First-principles data

crystal; symmetry; case; method; remark; result; lab value
GaAl4As5; Cmc21; temperature: 300; r2SCAN+rVV10; -; "maximum directional lattice thermal conductivity at 300 K from the Boltzmann transport equation with r2SCAN 42.67 W/m·K; isotope-pure κph at T = 300 K, averaged over directions (BTE, r2SCAN) 39.01 W/m·K; four-phonon scattering rate of heat-carrying phonons normalized to their total rate at 300 K (Boltzmann equation, r2SCAN functional) 11.0 %; Λ at κ_cum/κL = 0.5 (r2SCAN phonon BTE, 300 K) 392.7 nm; lattice thermal conductivity along the a axis at 300 K from the Boltzmann transport equation with r2SCAN 33.26 W/m·K; lattice thermal conductivity along the b axis at 300 K (BTE, r2SCAN) 40.15 W/m·K"; -
corundum-type Mg4Nb2O9; -; -; DFT-r2SCAN; -; constant-volume specific heat (Cv, 298 K) 0.647 J/g·K; -
Co7Ge6Hf4; No. 229; -; DFT-r2SCAN; -; "saturation magnetization 0.049 T; spin polarisation at the Fermi level 95 %"; -
CdCu2S2SiTe2; No. 5; electron transport; r2SCAN with spin–orbit coupling; -; "peak relaxation-time-normalized power factor at 300 K 4.3 ×10¹⁰ W/(m K² s); peak relaxation-time-normalized power factor at 600 K 15 ×10¹⁰ W/(m K² s); peak relaxation-time-normalized power factor at 900 K 29 ×10¹⁰ W/(m K² s)"; -
zinc sulfide (ZnS); No. 216; diffusion of the Sn_Zn-V_Zn complex, zinc-blende, neutral charge state; DFT-HSE06; -; "migration barrier for 3D percolation 1.35 eV; peak energy of the highest guest-atom jump 1.24 eV"; -
Se8SnTi4; No. 166; -; DFT-r2SCAN; -; EF-referenced center of mass of the occupied Se 4p partial DOS -3.46 eV; -
Cr3FeZr2; No. 12; -; DFT-r2SCAN; -; "average Bader charge of Zr 1.18 e; average Bader charge of Cr -0.43 e; average Bader charge of Fe -1.07 e"; -
TlNi3O6; C2/m; -; DFT-HSE06; -; "maximum absolute site-projected moment within Ni spheres 0.90 μ_B; maximum absolute site-projected moment within O spheres 0.17 μ_B"; -
P4/nmm TaMoN(001) on Fddd Sc2Se3(001); -; -; r2SCAN+rVV10; -; "minimum interfacial distance 2.33 Å; interface dipole potential -1.68 eV"; -
CrGeS3; R-3; -; r2SCAN+rVV10; -; "E_above_hull 30 meV/atom; E_coh per atom 4.09 eV atom⁻¹; density ρ 3.79 g cm⁻³"; -
Pt2S6Sn; No. 162; -; r2SCAN+rVV10; -; E_form -0.49 eV atom⁻¹; -
B1 lead sulfide; -; -; rVV10; -; "c33 133 GPa; c44 19.3 GPa; c66 19.3 GPa"; C44 = 24.8 GPa (300 K)
Hf3O10Sr4; No. 139; -; DFT-r2SCAN; -; "n(Hf 5d) per atom summed over filled states 1.8; Hf 5d-band center vs. VBM (occupied states) -2.97 eV; n(O 2p) per atom summed over filled states 5.1; O 2p-band center vs. VBM (occupied states) -1.79 eV"; -
strontium trisulfide (SrS3); No. 41; electron transport; HSE06 with spin–orbit coupling; -; "peak relaxation-time-normalized power factor at 300 K 11 ×10¹⁰ W/(m K² s); peak relaxation-time-normalized power factor at 600 K 27 ×10¹⁰ W/(m K² s); peak relaxation-time-normalized power factor at 900 K 40 ×10¹⁰ W/(m K² s)"; -
In2Te5(I); Cc; -; r2SCAN with spin–orbit coupling; The undoped crystal's own electrons and holes change the coefficient by 10 μV/K or more up to 10¹⁸ per cm³ at 900 K, and the second set's often at heavier doping and lower temperature too. Those values hang on the gap, and on giving electrons and holes the same relaxation time. r2SCAN usually makes a gap too narrow. HSE06 gives these bands a gap of 1.22 eV; "undoped electrical conductivity over relaxation time at 600 K 0.00075 ×10¹⁸ per Ω m s; undoped electrical conductivity over relaxation time at 900 K 0.029 ×10¹⁸ per Ω m s"; -
MgS8Sc6; No. 225; -; DFT-r2SCAN; -; "volume-normalised absorption cross-section of a small spherical particle in water over 400–700 nm 11 μm²/μm³; volume-normalised absorption cross-section of a small spherical particle in water over 700–1350 nm 30 μm²/μm³"; -
K(110) on Ta2O5(100) (B-type pentoxide structure); -; -; r2SCAN+rVV10; this method failed its lab check; "separation work 0.84 J/m²; Wad (capped at 2γ_metal) 0.26 J/m²; contact angle θ 0 degrees"; -
Ba2NiTeO6; R-3m; -; r2SCAN+U; -; "AFM ordering temperature (TN) 5.4 K; mean-field estimate of the ordering temperature 29 K; ΘCW -75 K"; Néel temperature = 8.6 K (roughly, by magnetometry, on a polycrystal), Curie-Weiss temperature = -128 K (along c, from the magnetic susceptibility, on a single crystal)
Ba2Pb; No. 62; -; DFT-HSE06; -; computed band-gap energy 0.36 eV; -
Be2Ti; No. 191; -; DFT (LDA); -; E_form -0.14 eV atom⁻¹; -
Cu2LaO2Se2Y; No. 99; -; r2SCAN with spin–orbit coupling; -; "magnitude of the valence-band spin splitting 0.00 meV; spin-orbit-induced spin splitting in the conduction band 0.00 meV; spin-splitting coefficient α for conduction electrons 0.14 eV Å"; -
MnO6Ti2Zn; No. 146; In substituting for Zn (In_Zn), 1 in every 4 substituted; r2SCAN+rVV10; -; ΔE_sub 1.19 eV; -
AgBiNa2; No. 63; -; DFT-PBEsol; -; E_form -0.27 eV atom⁻¹; -
Cu3W; No. 221; constrained to the WRu3 lattice; CHGNet 0.3.0 (machine-learned potential); without LO-TO splitting; highest phonon wavenumber at q = 0 (without LO–TO splitting) 151 cm^-1; -
CrMoO3; No. 148; -; r2SCAN+U; -; "modulus of rigidity 89.8 GPa; Young's modulus 236 GPa; ν 0.32; density ρ 6.02 g cm⁻³; bulk modulus 213 GPa; elastic anisotropy (universal index) 1.0"; -
Ag6Al; No. 139; -; DFT-r2SCAN; -; "ħω_p 7.22 eV; Fermi-surface rms average of vF 11.3 ×10⁵ m/s; ρ0 × λ 11.3 ×10⁻¹⁶ Ω m²; ωp,min 7.14 eV; max. plasma freq. 7.26 eV; best-axis ρλ 10.7 ×10⁻¹⁶ Ω m²"; -
Cl6PdPt; No. 148; -; PET-MAD-S 1.6 (machine-learned potential); -; volume 21.3 Å³ per atom; -
Zr3TiS8; R-3m; at 1 GPa; rev-vdW-DF2; doubtful: the gap is so narrow that the bands may be inverted; effective mass of electrons 0.45 m₀; -
GeTiV; No. 139; +0.5% [100] uniaxial strain; DFT-r2SCAN; -; volume 15.0 Å³ per atom; -
Al2CuMn; No. 123; (110)-oriented surface; DFT-r2SCAN; -; surface formation energy 1.51 J/m²; -
GdAlxGa1−xO3 (x = 0.875); No. 62; random mixed crystal; DFT-HSE06; -; computed band-gap energy 6.95 eV; -
Ge3LaW; No. 194; -; DFT-r2SCAN; -; "CIE L* 76; CIE 1976 a* coordinate -1; yellowness (b*) -3; CIELAB chroma 3"; -